DFT results

We ran r²SCAN on Ti2C (space group Pn-3m, cubic) and found that its volume per atom is 16 Å³/atom.
When free holes in SrTiGe2O7 (space group C2, monoclinic) is calculated with r²SCAN with spin–orbit coupling, the thermoelectric power at 900 K and a carrier density of 1e+18 cm⁻³ is 832 μV K⁻¹, the thermoelectric power at 900 K and a carrier density of 1e+19 cm⁻³ is 634 μV K⁻¹, the thermoelectric power at 900 K and a carrier density of 1e+20 cm⁻³ is 436 μV K⁻¹ and the thermoelectric power at 900 K and a carrier density of 1e+21 cm⁻³ is 241 μV K⁻¹.
We ran Boltzmann equation in r²SCAN, with Ra's mass set to 137.3 on RaCa2O3 (space group P-3m1, trigonal) (temperature: 300, mass of: Ra, mass: 137.3) and found that its off-diagonal share of the phonon thermal conductivity at 300 K from r2SCAN Boltzmann transport with one atomic species assigned a different mass is 10.26 %, its 4-phonon to total scattering rate ratio τ_4ph⁻¹/τ_tot⁻¹ for heat-carrying modes with one element's mass rescaled (phonon BTE, r2SCAN, 300 K) is 10.9 %, its phonon mean free path at 50% cumulative lattice thermal conductivity at 300 K (BTE, r2SCAN, one element's mass changed) is 7.5 nm, its κph,a (300 K, r2SCAN BTE, modified mass for one atomic species) is 3.30 W/(m·K), its κL along b at 300 K (r2SCAN, phonon BTE, modified mass for one element) is 3.30 W/(m·K) and its κL along c at 300 K (r2SCAN BTE, mass of one atomic species changed) is 2.63 W/(m·K).
We ran r²SCAN+rVV10 with HSE06 band edges on a hydrogen interstitial defect in 1T-PtS2 (in the growth that favours it most) (remark: further charges may be stable) and found that its formation energy in the +1 charge state with the Fermi level at the valence band maximum is 0.84 eV, its formation energy in the 0 charge state with the Fermi level at the valence band maximum is 1.75 eV and its formation energy in the -1 charge state with the Fermi level at the valence band maximum is 2.53 eV.
We ran revPBE on chalcopyrite CuAlSe2 and found that its a-axis lattice constant is 5.698 Å and its cell length c is 11.223 Å. In experiments on it, a = 5.606, c = 10.9 Å (powder).
When a 2D sheet of MnSn2O2Cl2 (space group C2/m, monoclinic) (1 layer) is calculated with r²SCAN+rVV10 (remark: not the ground state), the formation energy from the elements is -1.5 eV/atom.
We ran r²SCAN on ZrNi4Sb (space group F-43m, cubic) and found that its volume scaling exponent of the magnetic moment is 1.09 and its bulk modulus (K) is 177 GPa.
We ran r²SCAN on SrTi2Ir2 (space group I4/mmm, tetragonal) and found that its magnitude of the Ti quadrupole coupling constant is 24.5 MHz and its highest nuclear quadrupole resonance frequency of titanium is 5.26 MHz.
We ran r²SCAN on W2MoAl8 (space group C2/m) and found that its electronic density of states N(EF) with SO coupling is 0.06 per eV per atom.
We ran r²SCAN on pyrochlore Lu2Sn2O7 (at 300 K) and found that its lattice thermal conductivity κL is 2.3 W/(m·K), its κL (isotopically pure) is 2.3 W/(m·K), its κph with boundary scattering for 100 nm grains is 1.9 W/(m·K), its thermal diffusivity due to phonons is 0.90 mm²/s, its volumetric heat capacity at constant volume is 2.59 MJ/(m³ K) and its heat-capacity-weighted anharmonic linewidth (% of frequency) is 5.3.
When MgSc2Rh (space group P4/mmm, tetragonal) is calculated with PET-OMat-S (machine-learned potential), the minimum optical phonon frequency ω_min at the Γ point (imaginary modes negative) is 119.5 1/cm.
We ran r²SCAN+rVV10 on BiAs3S6 (space group P2_1/m, monoclinic) and found that its volume per atom is 23 Å³/atom.